When sodium lithium copper telluride (Na2LiCuTe2) in Ibam, no. 72 is calculated with r²SCAN, the formation energy relative to the convex hull is 20 meV/atom, the cohesive energy of the solid is 2.90 eV per atom, the density ρ is 4.37 g/cm³ and the formation energy per atom including spin-orbit coupling is -0.869 eV per atom.
When C28H26N2Te2 in P-1, no. 2 is calculated with r2SCAN+rVV10, the formation energy relative to the convex hull is 199 meV/atom, the cohesive energy of the solid is 4.98 eV per atom, the density ρ is 1.83 g/cm³ and the formation energy per atom including spin-orbit coupling is 0.038 eV per atom.
When NpP2S7 in Fddd, no. 70 is calculated with r2SCAN+rVV10, the formation energy relative to the convex hull is 0.0 meV/atom, the cohesive energy of the solid is 4.12 eV per atom, the density ρ is 3.40 g/cm³ and the formation energy per atom including spin-orbit coupling is -0.758 eV per atom.
We ran r2SCAN+rVV10 on cesium calcium cadmium arsenide (Cs2CaCdAs2) in P-4m2, no. 115 and found that its formation energy relative to the convex hull is 0.0 meV/atom, its cohesive energy of the solid is 2.74 eV per atom and its density ρ is 4.78 g/cm³.
When cesium copper zirconium telluride (Cs2Cu2ZrTe4) in C222, no. 21 is calculated with r2SCAN+rVV10, the formation energy relative to the convex hull is 0.0 meV/atom, the cohesive energy of the solid is 3.78 eV per atom, the density ρ is 5.55 g/cm³ and the formation energy per atom including spin-orbit coupling is -0.903 eV per atom.
When yttrium mercury sulfide (Y2HgS4) in Fd-3m, no. 227 is calculated with r2SCAN+rVV10, the formation energy relative to the convex hull is 28 meV/atom, the cohesive energy of the solid is 4.88 eV per atom, the density ρ is 4.76 g/cm³ and the formation energy per atom including spin-orbit coupling is -1.776 eV per atom.
When BaMo2O2(P2O7)2 in P21/c, no. 14 is calculated with r2SCAN+U, the formation energy relative to the convex hull is 6 meV/atom and the density ρ is 3.84 g/cm³.
When elpasolite-type (NH4)2NaAlF6 is calculated with r²SCAN, the formation energy relative to the convex hull is 0.0 meV/atom, the cohesive energy of the solid is 3.97 eV per atom and the density ρ is 2.27 g/cm³.
We ran r2SCAN+rVV10 on barium hafnium sulfide (Ba2HfS4) in I4/mmm, no. 139 and found that its formation energy relative to the convex hull is 1 meV/atom, its cohesive energy of the solid is 5.61 eV per atom, its density ρ is 5.06 g/cm³ and its formation energy per atom including spin-orbit coupling is -2.259 eV per atom.
When C10H11N3O4 in P-1, no. 2 is calculated with r2SCAN+rVV10, the formation energy relative to the convex hull is 210 meV/atom, the cohesive energy of the solid is 4.93 eV per atom and the density ρ is 1.61 g/cm³.
We ran r²SCAN on CsZn2In2F7 in R32 and found that its formation energy relative to the convex hull is 94 meV/atom, its cohesive energy of the solid is 3.58 eV per atom and its density ρ is 4.25 g/cm³.
We ran r2SCAN+rVV10 on barium manganese sulfide (Ba2MnS3) in Pnma, no. 62 and found that its formation energy relative to the convex hull is 0.0 meV/atom, its cohesive energy of the solid is 4.90 eV per atom and its density ρ is 4.39 g/cm³.
We ran r2SCAN+rVV10 on C14H15NO5 in P-1, no. 2 and found that its formation energy relative to the convex hull is 202 meV/atom, its cohesive energy of the solid is 4.95 eV per atom and its density ρ is 1.49 g/cm³.
When copper uranium bromide (Cu2UBr6) in C2/c, no. 15 is calculated with r2SCAN+rVV10, the formation energy relative to the convex hull is 0.0 meV/atom, the cohesive energy of the solid is 3.63 eV per atom, the density ρ is 5.35 g/cm³ and the formation energy per atom including spin-orbit coupling is -1.049 eV per atom.
When iron gallium chloride (FeGa2Cl6) in C2/c, no. 15 is calculated with r2SCAN+U+rVV10, the formation energy relative to the convex hull is 55 meV/atom and the density ρ is 3.02 g/cm³.
When francium yttrium manganese telluride (FrYMnTe3) in Cmcm, no. 63 is calculated with r2SCAN+rVV10, the formation energy relative to the convex hull is 0.0 meV/atom, the density ρ is 5.61 g/cm³ and the formation energy per atom including spin-orbit coupling is -1.311 eV per atom.
When RbCe2O4 in Cmcm is calculated with r2SCAN+U (remark: One compound that might be among its lowest competing phases, Ce16O27 (from the Materials Project, space group P1, with 86 atoms in its primitive cell), went uncalculated, so the energy above the hull may be too low), the formation energy relative to the convex hull is 82 meV/atom.
When cesium calcium manganese fluoride (Cs4CaMn3F12) in Im-3m, no. 229 is calculated with r2SCAN+U, the formation energy relative to the convex hull is 2 meV/atom and the density ρ is 4.77 g/cm³.
We ran r2SCAN+U on FeSO3 in R-3, no. 148 (remark: One compound that might be among its lowest competing phases, Fe7S8 (from the Materials Project, space group P3_121, with 45 atoms in its primitive cell), went uncalculated, so the energy above the hull may be too low) and found that its formation energy relative to the convex hull is 83 meV/atom.
When K5BaH7 in Cmcm is calculated with r²SCAN, the formation energy relative to the convex hull is 34 meV/atom, the cohesive energy of the solid is 2.08 eV per atom and the density ρ is 1.95 g/cm³.
When lead cerium tungsten oxide (PbCeWO6) in P-31c, no. 163 is calculated with r²SCAN, the formation energy relative to the convex hull is 132 meV/atom, the cohesive energy of the solid is 6.03 eV per atom, the density ρ is 7.46 g/cm³ and the formation energy per atom including spin-orbit coupling is -2.453 eV per atom.
We ran r2SCAN+U on potassium iron oxide (K14Fe4O13) in P21/c, no. 14 and found that its formation energy relative to the convex hull is 0.0 meV/atom and its density ρ is 2.82 g/cm³.
We ran r²SCAN on Ra3HgGe2O8 in P-3m1 and found that its formation energy relative to the convex hull is 46 meV/atom, its cohesive energy of the solid is 4.72 eV per atom, its density ρ is 8.03 g/cm³ and its formation energy per atom including spin-orbit coupling is -2.189 eV per atom.
We ran r²SCAN on ZrRhAs in F-43m and found that its formation energy relative to the convex hull is 9 meV/atom, its cohesive energy of the solid is 5.82 eV per atom and its density ρ is 7.98 g/cm³.